Simulation summary

compound, space group, system, functional, result, measured
CeCd2MnO6, P21/c, -, r2SCAN+U shifted to the HSE06 gap, static refractive index n(0) 2.35; optical permittivity ε_opt 5.51; index of refraction n for 589 nm light 2.47; Δn (long-wavelength limit) 0.051; optical birefringence at 589 nm 0.056; V-number 15, -
zirconium(IV) molybdate, C2/m, "Vac_O⁰, Wyckoff position 4i (0.39, 0, 0.63), O-rich limit", r2SCAN+rVV10, formation energy of the unrelaxed defect 4.97 eV; change in total magnetic moment 2 Bohr magnetons, -
BeMnSe₂, I-42d, -, r2SCAN, m_h* (ab plane) 1.6 mₑ; c-axis hole effective mass 2.4 mₑ, -
ilmenite-type ZnSnO3, R-3, Zn on Sn's site, HSE06, (1+/0) defect level above the top of the valence band 0.84 eV; (1+/0) defect level below the bottom of the conduction band 2.51 eV; (0/1-) defect level above the top of the valence band 0.97 eV; (0/1-) defect level below the bottom of the conduction band 2.38 eV; (1-/2-) defect level above the top of the valence band 1.29 eV; (1-/2-) defect level below the bottom of the conduction band 2.07 eV, -
Ba6Ti2Nb10Si8O51, P1, -, r2SCAN shifted to the HSE06 gap, static refractive index n(0) 1.95; optical permittivity ε_opt 3.79; index of refraction n for 589 nm light 2.00; Δn (long-wavelength limit) 0.057; optical birefringence at 589 nm 0.062; V-number 26, -
Mo2Se3Te, P-6m2, "Cl substituting for Te, 1 in 6", vdW-DF-C09, theoretical widest gap in the density of states around E_F 0.515 eV; theoretical gap between the highest occupied and lowest unoccupied levels 0.000 eV, "Mo2Se3Te (alloy, P63/mmc): optical gap = 1.42 eV (1 layer, photoluminescence peak)"
Ce₇O₁₂, R-3, -, r2SCAN+rVV10, ρ 6.64 g/cc; signed distance to the hull of all other phases (positive above) -21 meV per atom; atomization energy per atom 7.18 eV per atom; N(E_F) 1.53 per eV per atom, -
C₁₂H₁₂F₆N₄Si, P-1, -, r2SCAN+rVV10, bulk elastic modulus 28 GPa, -